| Formula | Space group | Functional | Remark | Result | experiment |
|---|---|---|---|---|---|
| wolframite-type nickel molybdate | P2/c | r2SCAN+U | - | maximum local moment m_max 1.69 Bohr magnetons; magnetic polarization J 0.00 T; lowest energy among non-FM spin configurations, referenced to FM -10 meV per magnetic atom | NiMoO4 (C2/m): ordered moment 1.62 μB (for Ni, 1.5 K, neutron powder diffraction) |
| As8 Gd1 In23 Se24 | Cm | r2SCAN+rVV10 | the magnetic order is undecided | maximum local moment m_max 6.98 Bohr magnetons; magnetic polarization J 0.05 T; lowest energy among non-FM spin configurations, referenced to FM 0.0 meV per magnetic atom | - |
| rhombohedral lithium iron(III) phosphate | - | r2SCAN+U | - | maximum local moment m_max 4.06 Bohr magnetons; magnetic polarization J 0.00 T; lowest energy among non-FM spin configurations, referenced to FM -12 meV per magnetic atom | - |
| cadmium manganese titanium oxide (CdMn3Ti2O8) | Imm2 | HSE06 | - | maximum local moment m_max 4.17 Bohr magnetons; magnetic polarization J 0.00 T; lowest energy among non-FM spin configurations, referenced to FM -39 meV per magnetic atom | - |
| manganese nickel arsenide (MnNiAs) | Pnma | r2SCAN | - | maximum local moment m_max 3.92 Bohr magnetons; magnetic polarization J 1.12 T; absolute DOS spin polarization at EF 78 %; lowest energy among non-FM spin configurations, referenced to FM 18 meV per magnetic atom | - |
| barium cerium nitride (Ba2CeN2) | P4/nmm | r2SCAN+rVV10 | - | maximum local moment m_max 0.11 Bohr magnetons; magnetic polarization J 0.00 T; lowest energy among non-FM spin configurations, referenced to FM -105 meV per magnetic atom | - |
| magnesium cobalt iridium boride (Mg2CoIr5B2) | P4/mbm | r2SCAN | - | maximum local moment m_max 2.30 Bohr magnetons; magnetic polarization J 0.00 T; absolute DOS spin polarization at EF 0.00 %; lowest energy among non-FM spin configurations, referenced to FM -22 meV per magnetic atom | - |
| magnesium manganese fluoride (MgMnF4) | P2/c | r2SCAN+U | the magnetic order is undecided | maximum local moment m_max 4.26 Bohr magnetons; magnetic polarization J 0.82 T; lowest energy among non-FM spin configurations, referenced to FM 0.0 meV per magnetic atom | - |